Computed values

RbVO2 (space group #166); r²SCAN; calculated band gap 0.33 eV
Na2CdHfO4 (space group #10); r²SCAN; field gradient Vzz (Cd) 11.6 ×10²¹ V/m²; field gradient's asymmetry (Cd) 0.18; field gradient Vzz (Hf) 20.3 ×10²¹ V/m²; field gradient's asymmetry (Hf) 0.69; quadrupole coupling size (Hf) 1654 MHz; highest NQR line (Hf) 337 MHz
KNa2Sb (space group #225); r²SCAN+rVV10; mean on site force constant (K) 29 N/m; mean on site force constant (Na) 28 N/m; mean on site force constant (Sb) 49 N/m
CoNi2Cu (space group #123); r²SCAN; states at the Fermi level per eV per atom of its element (Co 3d) 1.03; states at the Fermi level per eV per atom of its element (Ni 3d) 0.68; states at the Fermi level per eV per atom of its element (Cu 3d) 0.17
K3LaTb2Se6 (space group #12); r²SCAN+rVV10 shifted to the HSE06 gap; refractive index at long wavelengths 2.27; electronic permittivity 5.16; refractive index at 589 nm 2.42; birefringence at long wavelengths 0.128; birefringence at 589 nm 0.175; Abbe number 11
SrCaZnSbP (space group #36), at 300 kelvin; r²SCAN+rVV10; lattice thermal conductivity (a) 2.8 W/(m K); lattice thermal conductivity (b) 1.2 W/(m K); lattice thermal conductivity (c) 1.5 W/(m K)
CsMnBr3 (space group #166); r²SCAN+U+rVV10; volume 31.9 Å³ per atom [experimental value: CsMnBr3 (P63/mmc): volume = 32.76 Å³/atom (diffraction)]
scheelite-type BaMoO4, (001)-plane biaxial strain: +1.5%; GGA-PBEsol; lowest optical phonon at the zone centre (negative if imaginary) 77.97 cm⁻¹; mean electronic relative permittivity 3.639; long-wavelength refractive index (mean over directions) 1.908; birefringence (extraordinary less ordinary index) -0.005
Na2ThAs2 (space group #164), (11-20)-plane biaxial strain: +2.4%, cell clamped out of plane; LC-ωPBE; lowest optical phonon at the zone centre (negative if imaginary) 94.30 cm⁻¹
ErPt2Si (space group #62); r²SCAN; elastic constant (C44) 52.2 GPa; elastic constant (C55) 77.8 GPa
SrRh6Si4 (space group #187); r²SCAN; mean Bader basin volume (Sr) 15.7 Å³; mean Bader basin volume (Rh) 16.8 Å³; mean Bader basin volume (Si) 11.3 Å³
AgCdGaSe3 (space group #8), cell parameters taken from AgCdInSe3; PET-OMat-S (machine-learned potential); lowest optical phonon at the zone centre (negative if imaginary) 38.84 cm⁻¹
Mg2HfZrN4 (space group P2/m); r²SCAN+SOC; undoped Seebeck coefficient with scattering by density of states (900 K) -737 μV/K
RbI(110) (Fm-3m)/Ag2MoO4(110) (Fd-3m) heterointerface; r²SCAN+rVV10 with HSE06 band edges; valence offset (film less substrate) -0.0345 eV; conduction offset (film less substrate) 1.08 eV
amorphous 39.7Al2O3·19Y2O3·28.6ZrO2·12.7BaO; r²SCAN+rVV10 (remark: a learned potential made the glass); density 4.377 g/cm³; Young's modulus 114.785 GPa; mean coordination of the cations 5.536; mean bond length 2.138 Å; formation energy -3.482 eV/atom
MoP (space group P-6m2), dilute Ru solute; r²SCAN (remark: it replaces Mo); heat of solution at saturation 0.67 eV; change of volume -1.4 Å³ per solute atom
Tl2InVF6 (space group #2); r²SCAN+U; field gradient Vzz (Tl) -3.79 ×10²¹ V/m²; field gradient's asymmetry (Tl) 0.46; field gradient Vzz (In) -2.65 ×10²¹ V/m²; field gradient's asymmetry (In) 0.34; quadrupole coupling size (In) 49.5 MHz; highest NQR line (In) 8.16 MHz
full-Heusler Fe2NbAl, holes in the valence band; r²SCAN+SOC (remark: The undoped crystal's own electrons and holes change the coefficient by 10 μV/K or more up to 10¹⁸ per cm³ at 600 K and up to 10²⁰ at 900 K, and the second set's often at heavier doping and lower temperature too. Those values hang on the gap, and on giving electrons and holes the same relaxation time); highest power factor over relaxation time (with a coefficient of at least 100 microvolt per K, 300 K) 18 ×10¹⁰ W/(m K² s)
Sr3SnAs4 (space group Pnma), Se on As's site, site 4c at 0.18 0.25 0.79; r²SCAN+rVV10 with HSE06 band edges (remark: further charges may be stable); unpaired electrons (charge +1) 0.00; unpaired electrons (charge 0) 1
Nb2InB (space group #166); r²SCAN; field gradient Vzz (Nb) 4.38 ×10²¹ V/m²; field gradient's asymmetry (Nb) 0.00; quadrupole coupling size (Nb) 33.9 MHz; highest NQR line (Nb) 5.65 MHz; field gradient Vzz (In) -24.1 ×10²¹ V/m²; field gradient's asymmetry (In) 0.00
YOS (space group #64); r²SCAN; rms displacement along one axis at 298 K (Y) 0.070 Å; rms displacement along one axis at 298 K (O) 0.078 Å; rms displacement along one axis at 298 K (S) 0.094 Å
D019 Ti3In (space group P63/mmc); r²SCAN; mean Bader basin volume (Ti) 15.2 Å³; mean Bader basin volume (In) 26.5 Å³
AgGaTe2 (space group I-42d), electrons; HSE06+SOC; highest power factor over relaxation time (with a coefficient of at least 100 microvolt per K, 600 K) 3.2 ×10¹⁰ W/(m K² s)
KNaThBr6 (space group P-31c); r²SCAN+rVV10; energy above hull 21 meV/atom; cohesive energy 3.85 eV/atom; density 3.92 g/cm³; formation energy with spin-orbit coupling -1.925 eV/atom
Sc5Si3 (space group #193), at 600 kelvin; r²SCAN (remark: metallic, and in good metals electrons carry most of the heat; by r2SCAN, their part is 7.9 W/(m K) at 300 K; the lattice part leaves out scattering by electrons, so may be too high); lattice thermal conductivity 3.2 W/(m K); isotopically pure lattice thermal conductivity 3.2 W/(m K); lattice thermal conductivity in 100 nm grains 2.6 W/(m K); lattice thermal diffusivity 1.6 mm²/s; isochoric heat capacity 2.05 MJ/(m³ K); heat capacity weighted anharmonic linewidth percent of frequency 2.9
ScRh3(110) (Pm-3m) deposited on GaP(110) (F-43m); r²SCAN+rVV10; shortest distance across 2.14 Å; interface dipole -0.371 eV
Ba4AsI2Cl (space group #10); r²SCAN+rVV10; formation energy -1.83 eV per atom
alpha-Bi2O3 (space group P21/c); r²SCAN; hole Frohlich coupling 2.57; hole polaron binding 136 meV; hole polaron mass 2.1 m_e; mean longitudinal polar phonon 51 meV
La7AgMn8O24 (space group #221); r²SCAN+U; mean Bader basin volume (Ag) 17.9 Å³; mean Bader basin volume (La) 17.4 Å³; mean Bader basin volume (Mn) 6.9 Å³; mean Bader basin volume (O) 11.3 Å³
amorphous Al67Ge15Ca13B5 oxide; r²SCAN+rVV10 (remark: a learned potential made the glass); density 3.294 g/cm³; Young's modulus 115.841 GPa; mean coordination of the cations 4.610; mean bond length 1.882 Å; formation energy -2.954 eV/atom
ordered Ba0.5Sr1.5PdO3 (space group #25); r²SCAN; density 6.24 g/cm³; energy above competing phases 14 meV/atom; cohesive energy 4.97 eV/atom
NaDySe2 (space group #166), Na-on-Dy antisite; DD-RSH-CAM (remark: further charges may be stable; 4f levels left out); transition level above valence band (0/-2) 0.75 eV; transition level below conduction band (0/-2) 2.35 eV